DFT results

GGA-PBEsol run on AlBP2 in P-4m2, tetragonal finished: lowest zone-center optical phonon frequency (negative if imaginary) = 179.4 cm^-1, coefficient of linear expansion at 300 K averaged over the three principal axes = 3.343 ppm/°C, in-plane (⊥ c) coefficient of linear thermal expansion at 300 K = 3.348 ppm/°C, CTE ∥ c at 300 K = 3.333 ppm/°C, Grüneisen coefficient at a temperature of 300 K = 0.585, molar heat capacity at constant pressure and 300 K = 74.40 J/(mol K)
GGA-PBEsol run on CrB-type BaPb in Cmcm, orthorhombic finished: lowest zone-center optical phonon frequency (negative if imaginary) = 40.78 cm^-1, coefficient of linear expansion at 300 K averaged over the three principal axes = 16.32 ppm/°C, Grüneisen coefficient at a temperature of 300 K = 1.327, molar heat capacity at constant pressure and 300 K = 51.04 J/(mol K), S(298.15 K) = 110.68 J/(mol K)
PET-OMAD-S (machine-learned potential) run on InAlN2 in P3m1, trigonal finished: lowest zone-center optical phonon frequency (negative if imaginary) = 136.7 cm^-1, coefficient of linear expansion at 300 K averaged over the three principal axes = 3.118 ppm/°C, in-plane (⊥ c) coefficient of linear thermal expansion at 300 K = 3.787 ppm/°C, CTE ∥ c at 300 K = 1.781 ppm/°C, Grüneisen coefficient at a temperature of 300 K = 0.647, molar heat capacity at constant pressure and 300 K = 71.64 J/(mol K)
PET-OMAD-S (machine-learned potential) run on LiPt in P-6m2, hexagonal finished: lowest zone-center optical phonon frequency (negative if imaginary) = 223.2 cm^-1, coefficient of linear expansion at 300 K averaged over the three principal axes = 8.168 ppm/°C, in-plane (⊥ c) coefficient of linear thermal expansion at 300 K = 7.688 ppm/°C, CTE ∥ c at 300 K = 9.126 ppm/°C, Grüneisen coefficient at a temperature of 300 K = 1.098, molar heat capacity at constant pressure and 300 K = 43.82 J/(mol K)
GGA-PBEsol run on AgAlTe2 in I-42d finished: lowest zone-center optical phonon frequency (negative if imaginary) = 31.87 cm^-1, coefficient of linear expansion at 300 K averaged over the three principal axes = 5.453 ppm/°C, Grüneisen coefficient at a temperature of 300 K = 0.626, molar heat capacity at constant pressure and 300 K = 94.68 J/(mol K), S(298.15 K) = 166.32 J/(mol K)
PET-OMAD-S (machine-learned potential) run on TaP in P-6m2, hexagonal finished: lowest zone-center optical phonon frequency (negative if imaginary) = 364.2 cm^-1, coefficient of linear expansion at 300 K averaged over the three principal axes = 6.199 ppm/°C, Grüneisen coefficient at a temperature of 300 K = 1.522, molar heat capacity at constant pressure and 300 K = 43.78 J/(mol K), S(298.15 K) = 50.18 J/(mol K)
GGA-PBEsol run on CaZn2As2 in P-3m1, trigonal finished: lowest zone-center optical phonon frequency (negative if imaginary) = 60.96 cm^-1, coefficient of linear expansion at 300 K averaged over the three principal axes = 14.11 ppm/°C, in-plane (⊥ c) coefficient of linear thermal expansion at 300 K = 11.82 ppm/°C, CTE ∥ c at 300 K = 18.68 ppm/°C, Grüneisen coefficient at a temperature of 300 K = 1.402, molar heat capacity at constant pressure and 300 K = 121.00 J/(mol K)
PET-OMAD-S (machine-learned potential) run on CaZn5 in P6/mmm finished: lowest zone-center optical phonon frequency (negative if imaginary) = 79.15 cm^-1, coefficient of linear expansion at 300 K averaged over the three principal axes = 22.89 ppm/°C, in-plane (⊥ c) coefficient of linear thermal expansion at 300 K = 30.96 ppm/°C, CTE ∥ c at 300 K = 6.739 ppm/°C, Grüneisen coefficient at a temperature of 300 K = 2.006, molar heat capacity at constant pressure and 300 K = 149.58 J/(mol K)
PET-OMAD-S (machine-learned potential) run on AlB2-type ZrB2 in P6/mmm, hexagonal, at 7.5 GPa finished: lowest zone-center optical phonon frequency (negative if imaginary) = 462.3 cm^-1, coefficient of linear expansion at 300 K averaged over the three principal axes = 5.577 ppm/°C, in-plane (⊥ c) coefficient of linear thermal expansion at 300 K = 4.134 ppm/°C, CTE ∥ c at 300 K = 8.462 ppm/°C, Grüneisen coefficient at a temperature of 300 K = 1.480, molar heat capacity at constant pressure and 300 K = 48.60 J/(mol K) [observed: ZrB2 (P6/mmm) at ambient pressure: linear thermal expansion coefficient 5.9 10⁻⁶/K (300 to 1300 K), linear thermal expansion coefficient 6.6 10⁻⁶/K (polycrystal, in the basal plane, 298 to 1023 K, high-temperature X-ray diffraction), linear thermal expansion coefficient 5.9 10⁻⁶/K (along c, 300 K, high-temperature X-ray powder diffraction), heat capacity 48.6 J/(mol K) (298 K)]
PET-OMAD-S (machine-learned potential) run on perovskite-type LuRh3B finished: lowest zone-center optical phonon frequency (negative if imaginary) = 92.85 cm^-1, coefficient of linear expansion at 300 K averaged over the three principal axes = 7.820 ppm/°C, Grüneisen coefficient at a temperature of 300 K = 1.688, molar heat capacity at constant pressure and 300 K = 111.25 J/(mol K), S(298.15 K) = 163.70 J/(mol K)
GGA-PBEsol run on KLiTe in P4/nmm, tetragonal finished: lowest zone-center optical phonon frequency (negative if imaginary) = 68.44 cm^-1, coefficient of linear expansion at 300 K averaged over the three principal axes = 29.03 ppm/°C, in-plane (⊥ c) coefficient of linear thermal expansion at 300 K = 29.90 ppm/°C, CTE ∥ c at 300 K = 27.28 ppm/°C, Grüneisen coefficient at a temperature of 300 K = 1.377, molar heat capacity at constant pressure and 300 K = 72.90 J/(mol K)
GGA-PBEsol run on TiAlN2 in I-42d, tetragonal finished: lowest zone-center optical phonon frequency (negative if imaginary) = 126.2 cm^-1, coefficient of linear expansion at 300 K averaged over the three principal axes = 3.667 ppm/°C, Grüneisen coefficient at a temperature of 300 K = 0.829, molar heat capacity at constant pressure and 300 K = 72.44 J/(mol K), S(298.15 K) = 59.92 J/(mol K)
PET-OMAD-S (machine-learned potential) run on hexagonal Li3Sb in P63/mmc, hexagonal finished: lowest zone-center optical phonon frequency (negative if imaginary) = 51.83 cm^-1, coefficient of linear expansion at 300 K averaged over the three principal axes = 32.65 ppm/°C, in-plane (⊥ c) coefficient of linear thermal expansion at 300 K = -15.05 ppm/°C, CTE ∥ c at 300 K = 128 ppm/°C, Grüneisen coefficient at a temperature of 300 K = 1.468, molar heat capacity at constant pressure and 300 K = 91.72 J/(mol K)
PET-OMAD-S (machine-learned potential) run on ZrSi2-type HfSi2 finished: lowest zone-center optical phonon frequency (negative if imaginary) = 115.2 cm^-1, coefficient of linear expansion at 300 K averaged over the three principal axes = 8.764 ppm/°C, Grüneisen coefficient at a temperature of 300 K = 1.494, molar heat capacity at constant pressure and 300 K = 66.93 J/(mol K), S(298.15 K) = 76.92 J/(mol K) [observed: linear thermal expansion coefficient 8.6 10⁻⁶/K (298 K), heat capacity 66.53 J/(mol K) (298.15 K)]
PET-OMAD-S (machine-learned potential) run on NiSbS in P213 finished: lowest zone-center optical phonon frequency (negative if imaginary) = 88.94 cm^-1, coefficient of linear expansion at 300 K averaged over the three principal axes = 11.09 ppm/°C, Grüneisen coefficient at a temperature of 300 K = 1.570, molar heat capacity at constant pressure and 300 K = 70.35 J/(mol K), S(298.15 K) = 90.30 J/(mol K) [observed: linear thermal expansion coefficient 11.1 10⁻⁶/K (ullmannite, 298 K)]
PET-OMAD-S (machine-learned potential) run on antiperovskite Ti3InC finished: lowest zone-center optical phonon frequency (negative if imaginary) = 163.4 cm^-1, coefficient of linear expansion at 300 K averaged over the three principal axes = 7.500 ppm/°C, Grüneisen coefficient at a temperature of 300 K = 1.403, molar heat capacity at constant pressure and 300 K = 105.90 J/(mol K), S(298.15 K) = 121.60 J/(mol K)
PET-OMAD-S (machine-learned potential) run on chalcopyrite LiGaTe2 in I-42d, at 2 GPa finished: lowest zone-center optical phonon frequency (negative if imaginary) = 44.62 cm^-1, coefficient of linear expansion at 300 K averaged over the three principal axes = 8.130 ppm/°C, Grüneisen coefficient at a temperature of 300 K = 0.679, molar heat capacity at constant pressure and 300 K = 91.92 J/(mol K), S(298.15 K) = 148.80 J/(mol K) [observed: LiGaTe2 (chalcopyrite, I-42d) at ambient pressure: linear thermal expansion coefficient 9.8 10⁻⁶/K (303 to 563 K, variable-temperature powder XRD)]
GGA-PBEsol run on Ru2Al3 in I4/mmm, tetragonal finished: lowest zone-center optical phonon frequency (negative if imaginary) = 145.9 cm^-1, coefficient of linear expansion at 300 K averaged over the three principal axes = 8.099 ppm/°C, Grüneisen coefficient at a temperature of 300 K = 1.712, molar heat capacity at constant pressure and 300 K = 111.20 J/(mol K), S(298.15 K) = 116.25 J/(mol K)
GGA-PBEsol run on delafossite CuScO2 in R-3m, rhombohedral finished: lowest zone-center optical phonon frequency (negative if imaginary) = 134.7 cm^-1, coefficient of linear expansion at 300 K averaged over the three principal axes = 3.011 ppm/°C, in-plane (⊥ c) coefficient of linear thermal expansion at 300 K = 5.890 ppm/°C, CTE ∥ c at 300 K = -2.748 ppm/°C, Grüneisen coefficient at a temperature of 300 K = 0.489, molar heat capacity at constant pressure and 300 K = 78.80 J/(mol K)
PET-OMAD-S (machine-learned potential) run on xenotime-type LuPO4 finished: lowest zone-center optical phonon frequency (negative if imaginary) = 95.55 cm^-1, coefficient of linear expansion at 300 K averaged over the three principal axes = -1.224 ppm/°C, in-plane (⊥ c) coefficient of linear thermal expansion at 300 K = -0.439 ppm/°C, CTE ∥ c at 300 K = -2.793 ppm/°C, Grüneisen coefficient at a temperature of 300 K = -0.162, molar heat capacity at constant pressure and 300 K = 103.98 J/(mol K) [observed: linear thermal expansion coefficient 6.2 10⁻⁶/K (zircon, 293 to 1273 K, dilatometer), linear thermal expansion coefficient 6 10⁻⁶/K (in the basal plane, 298 to 1273 K, high-temperature powder XRD), linear thermal expansion coefficient 7.2 10⁻⁶/K (along c, 298 to 1273 K, high-temperature powder XRD), heat capacity 99.72 J/(mol K) (298.15 K, fit to adiabatic and drop calorimetry)]
GGA-PBEsol run on Be5Pd in F-43m, cubic finished: lowest zone-center optical phonon frequency (negative if imaginary) = 280.9 cm^-1, coefficient of linear expansion at 300 K averaged over the three principal axes = 10.63 ppm/°C, Grüneisen coefficient at a temperature of 300 K = 1.507, molar heat capacity at constant pressure and 300 K = 104.94 J/(mol K), S(298.15 K) = 81.54 J/(mol K)
PET-OMAD-S (machine-learned potential) run on YNi2Si2 in I4/mmm, tetragonal finished: lowest zone-center optical phonon frequency (negative if imaginary) = 129.3 cm^-1, coefficient of linear expansion at 300 K averaged over the three principal axes = 10.23 ppm/°C, Grüneisen coefficient at a temperature of 300 K = 1.665, molar heat capacity at constant pressure and 300 K = 112.85 J/(mol K), S(298.15 K) = 134.25 J/(mol K)
GGA-PBEsol run on antifluorite Li2Se finished: lowest zone-center optical phonon frequency (negative if imaginary) = 288.0 cm^-1, coefficient of linear expansion at 300 K averaged over the three principal axes = 23.33 ppm/°C, Grüneisen coefficient at a temperature of 300 K = 1.207, molar heat capacity at constant pressure and 300 K = 66.75 J/(mol K), S(298.15 K) = 75.00 J/(mol K) [observed: heat capacity 71.47 J/(mol K) (298.15 K), standard entropy 71.2 J/(mol K) (298 K)]
PET-OMAD-S (machine-learned potential) run on AlB2-type ScB2 in P6/mmm, at 10 GPa finished: lowest zone-center optical phonon frequency (negative if imaginary) = 447.7 cm^-1, coefficient of linear expansion at 300 K averaged over the three principal axes = 6.298 ppm/°C, in-plane (⊥ c) coefficient of linear thermal expansion at 300 K = 4.266 ppm/°C, CTE ∥ c at 300 K = 10.36 ppm/°C, Grüneisen coefficient at a temperature of 300 K = 1.414, molar heat capacity at constant pressure and 300 K = 47.19 J/(mol K) [observed: ScB2 (AlB2 type, P6/mmm) at ambient pressure: linear thermal expansion coefficient 7.6 10⁻⁶/K (along c, 293 to 873 K, X-ray diffraction); ScB2 (P6/mmm) at ambient pressure: linear thermal expansion coefficient 7.1 10⁻⁶/K (293 to 873 K, average over directions)]
GGA-PBEsol run on SrCu2Si2 in I4/mmm, tetragonal finished: lowest zone-center optical phonon frequency (negative if imaginary) = 92.38 cm^-1, coefficient of linear expansion at 300 K averaged over the three principal axes = 13.50 ppm/°C, Grüneisen coefficient at a temperature of 300 K = 1.675, molar heat capacity at constant pressure and 300 K = 118.35 J/(mol K), S(298.15 K) = 154.35 J/(mol K)
PET-OMAD-S (machine-learned potential) run on YRu2Si2 in I4/mmm finished: lowest zone-center optical phonon frequency (negative if imaginary) = 134.5 cm^-1, coefficient of linear expansion at 300 K averaged over the three principal axes = 8.025 ppm/°C, Grüneisen coefficient at a temperature of 300 K = 1.569, molar heat capacity at constant pressure and 300 K = 111.40 J/(mol K), S(298.15 K) = 133.70 J/(mol K)
PET-OMAD-S (machine-learned potential) run on HgBeS2 in R3m, rhombohedral finished: lowest zone-center optical phonon frequency (negative if imaginary) = 63.67 cm^-1, coefficient of linear expansion at 300 K averaged over the three principal axes = 6.302 ppm/°C, in-plane (⊥ c) coefficient of linear thermal expansion at 300 K = 15.83 ppm/°C, CTE ∥ c at 300 K = -12.76 ppm/°C, Grüneisen coefficient at a temperature of 300 K = 0.663, molar heat capacity at constant pressure and 300 K = 86.36 J/(mol K)
GGA-PBE run on antifluorite Li2S in Fm-3m finished: lowest zone-center optical phonon frequency (negative if imaginary) = 317.9 cm^-1, coefficient of linear expansion at 300 K averaged over the three principal axes = 23.55 ppm/°C, Grüneisen coefficient at a temperature of 300 K = 1.284, molar heat capacity at constant pressure and 300 K = 64.89 J/(mol K), S(298.15 K) = 61.05 J/(mol K) [observed: standard entropy 62.76 J/(mol K) (C1, 298.15 K)]
PET-OMAD-S (machine-learned potential) run on Ti in P6/mmm finished: lowest zone-center optical phonon frequency (negative if imaginary) = 112.4 cm^-1, coefficient of linear expansion at 300 K averaged over the three principal axes = 14.02 ppm/°C, in-plane (⊥ c) coefficient of linear thermal expansion at 300 K = 7.241 ppm/°C, CTE ∥ c at 300 K = 27.58 ppm/°C, Grüneisen coefficient at a temperature of 300 K = 1.819, molar heat capacity at constant pressure and 300 K = 23.82 J/(mol K) [observed: linear thermal expansion coefficient 8.36 10⁻⁶/K (polycrystal, 300 K, X-ray diffraction), linear thermal expansion coefficient 8.44 10⁻⁶/K (polycrystal, in the basal plane, 300 K, X-ray diffraction), linear thermal expansion coefficient 8.25 10⁻⁶/K (polycrystal, along c, 300 K, X-ray diffraction); Ti (P63/mmc): Grüneisen parameter 1.2; Ti (α, P63/mmc): heat capacity 25.02 J/(mol K) (298 K)]
PET-OMAD-S (machine-learned potential) run on NbPt2 in Immm, orthorhombic finished: lowest zone-center optical phonon frequency (negative if imaginary) = 102.0 cm^-1, coefficient of linear expansion at 300 K averaged over the three principal axes = 9.684 ppm/°C, Grüneisen coefficient at a temperature of 300 K = 2.682, molar heat capacity at constant pressure and 300 K = 73.44 J/(mol K), S(298.15 K) = 109.26 J/(mol K)
PET-OMAD-S (machine-learned potential) run on Au2Bi in Fd-3m, at 2 GPa finished: lowest zone-center optical phonon frequency (negative if imaginary) = 18.99 cm^-1, coefficient of linear expansion at 300 K averaged over the three principal axes = 13.92 ppm/°C, Grüneisen coefficient at a temperature of 300 K = 2.730, molar heat capacity at constant pressure and 300 K = 76.35 J/(mol K), S(298.15 K) = 164.34 J/(mol K)
GGA-PBEsol run on beta-Mg3As2 in P-3m1 finished: lowest zone-center optical phonon frequency (negative if imaginary) = 109.4 cm^-1, coefficient of linear expansion at 300 K averaged over the three principal axes = 16.75 ppm/°C, in-plane (⊥ c) coefficient of linear thermal expansion at 300 K = 14.97 ppm/°C, CTE ∥ c at 300 K = 20.32 ppm/°C, Grüneisen coefficient at a temperature of 300 K = 1.549, molar heat capacity at constant pressure and 300 K = 118.60 J/(mol K)